Simulation summary

r2SCAN+rVV10 predicts that Rb₂SeBr₆ (Fm3̄m) has a volume of 31.9 Å³ per atom.
r2SCAN predicts that Co2(OH)3Br (R-3m) has a theoretical least direct gap of 1.56 eV.
r2SCAN gives HfGa₂ (I4₁/amd) a volume of 17.2 Å³ per atom. In experiments on it, the volume is 17.36 Å³/atom (diffraction).
r2SCAN predicts that selenium dioxide (Pmc2₁) has a formation energy of -0.66 eV per atom. As measured, SeO2 (P42/mbc) has a formation enthalpy of -230 kJ/mol (298 K).
r2SCAN+rVV10 predicts that SnGeS3 (Cc) has a lowest optical vibration at Γ of 58 cm⁻¹ and a top vibration frequency of 433 cm⁻¹.
HSE06 predicts that KNaNb₂N₄ (I4̄) has a theoretical least direct gap of 3.50 eV, a density of 3.69 g/cm³ and an energy above competing phases of 32 meV/atom.
r2SCAN gives LiIrTe4 (P21/c) a density of 7.92 g/cm³, a cohesive energy of 3.43 eV/atom and a states at Fermi level of 0.03 per eV per atom.
rev-vdW-DF2 predicts that CaPbBr4 (P21/c) has a theoretical band gap of 2.95 eV.
r2SCAN gives TaW₅B₂H (Amm2) a volume of 12.2 Å³ per atom.
PBEsol predicts that HfZrN₂ (P4/mmm) (in the HfZrC₂ lattice) has a lowest optical phonon at the zone centre (negative if imaginary) of 161.4 cm⁻¹, a resistivity from phonons at 300 K (in the basal plane) of 15.99 μΩ cm, a resistivity from phonons at 300 K (along c) of 15.75 μΩ cm, an electron-phonon coupling constant λ of 0.847 and an electrons' mean free path at 300 K of 4.473 nm.
PBEsol gives LiPdGa2 (Fm-3m) a density of states within about 0.2 eV of the Fermi level of 0.229 states/eV per atom, a mean Fermi velocity of 10.57 10⁵ m/s, a shear modulus (Hill average) of 33.29 GPa, a Young's modulus (Hill average) of 89.82 GPa, an elastic constant C11 of 112.3 GPa and an elastic constant C12 of 92.72 GPa.
r2SCAN+rVV10 gives Sr₂OBr₂ (Ibam) a volume of 26.9 Å³ per atom.